First-principles data

C6H12Se2 (P-1); HSE06+D3; computed smallest direct gap 2.922 eV
ordered Zr0.8Ti0.2Zn (110) surface (#123), 9.2 Å film; r2SCAN+D3(BJ)-ATM; work function 4.04 eV
FeMoSbO6 (P42nm); r2SCAN+U; field gradient Vzz (Sb) -9.87 ×10²¹ V/m²; field gradient's asymmetry (Sb) 0.72; quadrupole coupling size (Sb) 130 MHz; highest NQR line (Sb) 35.9 MHz
β-bismuth tantalate, holes; r2SCAN+SOC; Seebeck coefficient at 300 K (doping 1e+18 per cm³) 588 μV/K; Seebeck coefficient at 300 K (doping 1e+19 per cm³) 390 μV/K; Seebeck coefficient at 300 K (doping 1e+20 per cm³) 198 μV/K; Seebeck coefficient at 300 K (doping 1e+21 per cm³) 48 μV/K
SnOF2 (Pca21); HSE06; computed layer band gap 4.34 eV
Ca2Mg2GeSi (P4mm); r2SCAN+SOC (remark: The undoped crystal's own electrons and holes change the coefficient by 10 μV/K or more up to 10¹⁸ per cm³ at 300 K, up to 10¹⁹ at 600 K and up to 10²⁰ at 900 K, and the second set's often at heavier doping and lower temperature too. Those values hang on the gap, and on giving electrons and holes the same relaxation time. r2SCAN usually makes a gap too narrow. HSE06 gives these bands a gap of 0.45 eV); undoped Seebeck coefficient (a, 300 K) 94 μV/K; undoped Seebeck coefficient (a, 600 K) 120 μV/K; undoped Seebeck coefficient (a, 900 K) 107 μV/K; undoped Seebeck coefficient (c, 300 K) -674 μV/K; undoped Seebeck coefficient (c, 600 K) -470 μV/K; undoped Seebeck coefficient (c, 900 K) -393 μV/K
RuIn3 (001) surface (#136), half a plane of In termination above RuIn; r2SCAN; work function 4.44 eV
silicon (Si), Mo_{i} center, in the growth that favours it most; r2SCAN with HSE06 band edges; formation energy with Fermi level in mid gap 3.71 eV
Zr3V2CN4 (P3m1); PBEsol; net moment 0.06 μB per atom
YPdPt2 (P4/mmm), (111) surface, ending in YPdPt2 over YPdPt2; r2SCAN; work function 4.25 eV
Cs2VBr2Cl4 (#139); r2SCAN+U+rVV10; Curie temperature 2.4 K; mean field temperature 3.2 K; Curie Weiss temperature 3.2 K; magnon bandwidth 3.6 meV; spin wave stiffness 13 meV Å²; exchange stiffness 0.02 pJ/m
oxygen in an interstitial site at the interface of a NiSi2(111) film on Si(111) with type-B orientation, 1.95×10¹⁴ per cm²; HSE06 (remark: an idealized interface; the same calculation in r2SCAN failed its lab check); energy relative to the main interface site (as an interstitial, in the interior of Si) -0.10 eV; energy relative to the main interface site (as an interstitial, in the interface) 0.00 eV; energy relative to the main interface site (as an interstitial, in the interior of NiSi2) 1.37 eV
Ti2VPt (#131); r2SCAN; elastic constant (C11) 295 GPa; elastic constant (C12) 93.3 GPa; elastic constant (C13) 93.5 GPa; elastic constant (C33) 314 GPa; elastic constant (C44) 75.2 GPa; elastic constant (C66) 75.7 GPa
Ba3Ti4Ta4O21 (#15); r2SCAN shifted to the HSE06 gap; refractive index at long wavelengths 2.16; electronic permittivity 4.65; refractive index at 589 nm 2.22; birefringence at long wavelengths 0.026; birefringence at 589 nm 0.027; Abbe number 24
CoSb2O3Br2 (#2); r2SCAN+U+rVV10; hole density of states mass 3.2 m_e; effective density of valence states at 300 K 1.5e+20 per cm³; distance to the next valence band of its spin 0.00 eV
ordered Mg0.2Hg0.2Zn0.6S (#160), on the lattice of CdHgZn3S5; SG4; computed smallest direct gap 0.927 eV
ordered Zn2NBr0.5I0.5 (#166); PET-MAD-S 1.6 (machine-learned potential); energy of formation -0.07 eV per atom
Fe4Co3Pd (110) surface (#141), 10.2 Å film; TM; net moment 2.14 μB per atom
bismuth dioxide (BiO2) (#15); PBEsol; volume 14.1 Å³ per atom [observed: volume = 13.98 Å³/atom (diffraction)]
ScNbPd2Sn2 (Pmn21); r2SCAN; mean phonon frequency (Sc) 209 cm-1; mean phonon frequency (Nb) 174 cm-1; mean phonon frequency (Pd) 153 cm-1; mean phonon frequency (Sn) 139 cm-1
PaPuMoO6 (#163); r2SCAN shifted to the HSE06 gap; refractive index at 589 nm (across c) 1.09; refractive index at 589 nm (along c) 0.50
C16H30Si2 (P-1), at 1 GPa; rVV10 (remark: doubtful: two programs disagree under rVV10); hole mass (harmonic mean over directions) 2.750 m_e
Sc2InN (#63), neutral Va_{N} center, 32-atom cell; HSE06; density of states within about 0.4 eV of the Fermi level 0.474 states/eV per atom
Pd2AuAgSn (#156); SCAN; density of states within about 0.2 eV of the Fermi level 0.433 states/eV per atom
ordered Mg0.75Zn0.25Te (100) surface (#215), half a plane of Mg termination above 2 Te; r2SCAN+rVV10; filled surface states above valence top 0.83 eV; tensile surface stress averaged over directions -0.4 N/m
Sr8Pt8Te9O47 (#1), no spin; r2SCANh; volume 14.4 Å³ per atom
V3Mo2Pd (#123); r2SCAN; nearest neighbours (V–Mo) 2.59 Å; nearest neighbours (V–Pd) 2.71 Å
B2AsN (#115), +1.5% biaxial strain in the (001) plane; GFN1-xTB (tight binding); volume 9.8 Å³ per atom
Sc5N4 (#166); vdW-DF3-opt2; computed band gap 0.00 eV
BaFeSi (#63); r2SCAN+rVV10; log moment slope with log volume 0.29; hydrostatic bulk modulus 18.5 GPa
trigonal La2O3(0001)/tetragonal ThOSe(001) interface; r2SCAN+rVV10; work of separation 0.360 J/m²; shortest distance across 3.13 Å; interface dipole -0.147 eV
ordered MgTe0.5Se0.5 (010) surface (#8), Mg2TeSe termination above Mg2TeSe; r2SCAN+rVV10; surface energy 0.52 J/m²